{"formula": "orthorhombic CaZrO3", "sg": "Pnma, #62", "case": "at 12 GPa", "xc": "evGW0@r2SCAN", "calculated band gap [eV]": 6.23}
{"formula": "NbAs", "sg": "I41md, #109", "case": "+1% biaxial strain in the (110) plane", "xc": "CHGNet 0.3.0 (machine-learned potential)", "lowest q = 0 optical phonon frequency ν_opt (minus sign if imaginary) [1/cm]": 74.85}
{"formula": "MgZr(SO4)3", "sg": "R3c, #161", "xc": "r²SCAN", "largest linear electro-optic coefficient [pm/V]": 2.74, "max. electro-optic FOM (n³r) [pm/V]": 11.3, "max. EO figure of merit n³r/εr (εr parallel to the field) [pm/V]": 1.56}
{"formula": "zinc-blende AlP", "sg": "F-43m", "xc": "r²SCAN", "high-frequency dielectric constant ε∞": 7.33, "ionic dielectric constant ε_ion": 2.17, "refr. index": 2.71, "optical anisotropy Δn": 0.000, "below-bandgap Fresnel reflectance": 0.212, "clamped-ion polarisability [Å³ per formula unit]": 6.66, "measured": "electronic permittivity 7.54, refractive index 3 (zincblende, 298 K)"}
{"formula": "Sc6SbS4", "sg": "Cmcm, #63", "xc": "r²SCAN", "ρ [g/cc]": 4.05}
{"formula": "Rb2Cd2SeS2", "sg": "C2/m, #12", "xc": "r2SCAN+rVV10", "energy above the hull (EAH) [meV per atom]": 56, "cohesive energy [eV/atom]": 2.92, "ρ [g/cc]": 4.24}
{"formula": "Mo3SnN", "sg": "Pm-3m, #221", "xc": "r²SCAN", "real part of the dielectric constant at a wavelength of 633 nm": -9.2, "Im(ε) at 633 nm": 35}
{"formula": "RbAuS3", "sg": "C2/c", "xc": "r2SCAN+rVV10", "energy above the hull (EAH) [meV per atom]": 34, "cohesive energy [eV/atom]": 3.30, "ρ [g/cc]": 4.69, "formation energy per atom including spin-orbit coupling [eV/atom]": -0.522}